DFT results

r2SCAN gives Sc<sub>4</sub>RhCu<sub>2</sub>Ga (R-3m) a mean atomic volume of 17.3 Å³/atom.

r2SCAN+rVV10 with HSE06 band edges predicts that a WSe<sub>2</sub> (0001)/Bi<sub>2</sub>Te<sub>2</sub>S (0001) heterostructure has a valence-band edge of WSe<sub>2</sub> above that of Bi<sub>2</sub>Te<sub>2</sub>S of 0.336 eV and a conduction-band edge of WSe<sub>2</sub> above that of Bi<sub>2</sub>Te<sub>2</sub>S of 1.52 eV.

r2SCAN+rVV10 with HSE06 band edges gives Al<sub>Ge</sub> in GeS (P2<sub>1</sub>/m) (in the growth that favours it most) (remark: The perfect crystal gains by a distortion that a defect or a carrier set off in another calculation, so it is probably unstable at 0 K, and these numbers are for the undistorted form) a formation energy E<sub>f</sub> of the defect with charge +1 for a Fermi level at the top of the valence band of 1.22 eV, a formation energy E<sub>f</sub> of the defect with charge 0 for a Fermi level at the top of the valence band of 1.32 eV and a formation energy E<sub>f</sub> of the defect with charge -1 for a Fermi level at the top of the valence band of 1.50 eV.

r2SCAN+U gives Mn(SO<sub>4</sub>)F (C2/c) a density ρ of 3.41 g/cm^3 and a signed distance to the hull of all other phases (positive above) of 16 meV/atom.

a Pourbaix diagram (r2SCAN, with tabulated energies of ions and oxides) gives Ni<sub>2</sub>IrPt<sub>2</sub> (R-3m) (pH: 7) a thermodynamic driving force for aqueous decomposition at pH 7 and a potential of 1.23 V of 1.82 eV atom⁻¹, a dissolved plus gaseous atom fraction on an O- and H-free basis (pH = 7, E = 1.23 V) of 0.00 % and a volume ratio of oxygen-containing solid products to the parent phase at pH 7 and 1.23 V of 2.4.

r2SCAN+U gives Sr2Cr2O7 (C2/m) an elastic modulus c<sub>44</sub> of 34.3 GPa, an elastic modulus c<sub>55</sub> of 40.0 GPa, an elastic modulus c<sub>66</sub> of 20.4 GPa, an elastic modulus c<sub>15</sub> of -13.3 GPa, an elastic modulus c<sub>25</sub> of 21.6 GPa and an elastic modulus c<sub>35</sub> of 5.1 GPa.

r2SCAN predicts that FeRu<sub>4</sub>Ga<sub>3</sub> (I4/mmm) has a N_3d(E<sub>F</sub>) of Fe in states/(eV·Fe atom) of 0.32, a N_4d(E<sub>F</sub>) of Ru in states/(eV·Ru atom) of 1.19, a N_4s(E<sub>F</sub>) of Ga in states/(eV·Ga atom) of 0.012 and a N_4p(E<sub>F</sub>) of Ga in states/(eV·Ga atom) of 0.099.

r2SCAN gives Sr<sub>7</sub>Sn(BO<sub>3</sub>)<sub>6</sub> (R-3) a u<sub>rms</sub>,∥c(Sr, 298 K) of 0.089 Å, an rms displacement of Sr perpendicular to c at 298 K of 0.097 Å, a u<sub>rms</sub>,∥c(Sn, 298 K) of 0.065 Å, an rms displacement of Sn perpendicular to c at 298 K of 0.068 Å, a u<sub>rms</sub>,∥c(B, 298 K) of 0.080 Å and an rms displacement of B perpendicular to c at 298 K of 0.084 Å.

r2SCAN+rVV10 predicts that MnPd<sub>3</sub>Te<sub>8</sub> (C2/m) has a mean atomic volume of 24.9 Å³/atom.

r2SCAN gives LaOsN3 (P21/c) a minimum Os–N interatomic distance of 1.75 Å and a minimum La–N interatomic distance of 2.50 Å.

r2SCAN+rVV10 predicts that I4/mmm CaO2(001) on P-4m2 Ga2AsP(100) [zincblende (110)] has an ideal work of separation (W<sub>sep</sub>) of 1.12 J/m2, a shortest interatomic distance across the interface of 1.58 Å and an interfacial dipole shift of -0.67 eV.

r2SCAN gives Li<sub>5</sub>SbSe<sub>4</sub> (Immm) a distance to the convex hull of 58 meV/atom, an atomization energy per atom of 3.14 eV atom⁻¹, a density ρ of 3.69 g/cm^3 and an energy of formation including the spin-orbit interaction of -1.083 eV atom⁻¹.

r2SCAN predicts that CaCu5-type LaCu5 (P6/mmm) has an energy below which phonons contribute half of the electrical resistivity at 77 K of 10 meV.

N12 predicts that ScInS<sub>2</sub> (P6<sub>3</sub>/mmc) (-3% biaxial strain in the (0001) plane) (remark: without LO-TO splitting) has a highest Γ-point phonon frequency of 387 cm-1.

r2SCAN+U gives BiFe<sub>2</sub>PaO<sub>8</sub> (I-4m2) an electric field gradient (EFG) V<sub>zz</sub> at bismuth nuclei of 30.7 ×10²¹ V/m², a (V<sub>xx</sub> − V<sub>yy</sub>)/V<sub>zz</sub> at the Bi site of 0.00, a magnitude of C<sub>Q</sub>(Bi) of 313 MHz and a highest Bi NQR frequency of 52.2 MHz.

r2SCAN gives Pb<sub>2</sub>O(SO<sub>4</sub>) (C2/m) an energy of the self-trapped hole level above the valence band maximum of 1.67 eV and a self-trapping energy of the hole polaron of 0.57 eV.